Mo2La2O7 (space group I4_1/a, No. 88)
functional: r²SCAN+U
magnetic moment: 0.36 μB/atom

FeCo2Ge (space group P4/mmm), -0.8% biaxial strain in the (001) plane
functional: GGA-PBEsol
magnetic moment: 1.29 μB/atom
experiment: unstrained FeCo2Ge (full-Heusler, Fm-3m): saturation moment per atom = 1.435 μB

Zn2La3Ca (space group Pmc2_1, No. 26)
functional: r²SCAN
magnetic moment: 0.00 μB/atom

TlLi2K3F9 (space group P-3m1, No. 164)
functional: r²SCAN
magnetic moment: 0.07 μB/atom

FeNaCs2Br6 (space group Fm-3m, No. 225)
functional: GGA-PBEsol
remark: not the ground state
magnetic moment: 0.50 μB/atom

VInCaF6 (space group P312, No. 149), +1% [0001] uniaxial strain
functional: HSE
magnetic moment: 0.22 μB/atom

La3CoGa5 (space group P-62m)
functional: r²SCAN
magnetic moment: 0.00 μB/atom

spinel Ni3S4
functional: r²SCAN+D3
remark: D3 may have made this false
magnetic moment: 0.04 μB/atom

CoZn2Br6 (space group Ibam, No. 72)
functional: r²SCAN+U+rVV10
magnetic moment: 0.00 μB/atom

TiGaTe2 (space group P6_3/mmc, No. 194)
functional: r²SCAN
remark: the magnetic order is undecided
magnetic moment: 0.26 μB/atom

rock-salt EuSe (space group Fm-3m, No. 225)
functional: vdW-DF3-opt2
magnetic moment: 3.48 μB/atom
experiment: saturation moment per atom = 3.35 μB (NaCl type, 0 K, ferromagnetic state in applied field)

α-CuH4P2O4
functional: r²SCAN+rVV10
magnetic moment: 0.09 μB/atom

Gd2Cr2O7 (space group I41/a)
functional: r²SCAN+U
magnetic moment: 1.64 μB/atom

MgAg2SiS4 (space group Pc, No. 7)
functional: HSE06+D3
magnetic moment: 0.00 μB/atom

CaRhO3 (space group Cmcm)
functional: r²SCAN
magnetic moment: 0.20 μB/atom

UScLi2S4 (space group P2/m, No. 10)
functional: r²SCAN
magnetic moment: 0.38 μB/atom

VNiP (space group Pnma)
functional: r²SCAN
magnetic moment: 0.00 μB/atom

CaTcO4 (space group I41/a)
functional: r²SCAN
magnetic moment: 0.00 μB/atom

CoPd3 (space group P6_3/mmc, No. 194)
functional: DFT-LDA
magnetic moment: 0.78 μB/atom
experiment: CoPd3 (phase not stated): saturation moment per atom = 0.85 μB (extrapolated to 0 K and infinite field, magnetic induction)

MnTi4Se8 (space group C2/m, No. 12)
functional: HSE
remark: doubtful
magnetic moment: 0.23 μB/atom

PdUAs2 (space group P4/nmm, No. 129)
functional: GGA-PBEsol
magnetic moment: 0.00 μB/atom

Ni3Fe2TiO8 (space group P2)
functional: r²SCAN+U
magnetic moment: 0.00 μB/atom
experiment: Ni1.5FeTi0.5O4 (alloy, spinel, Fd-3m): saturation moment per atom = 0.207 μB (from measurements above 20 K)

AuCuPdMn (space group I-4m2, No. 119)
functional: r²SCAN
magnetic moment: 0.00 μB/atom

InBS3 (space group P2_1/c, No. 14)
functional: r²SCAN+rVV10
magnetic moment: 0.00 μB/atom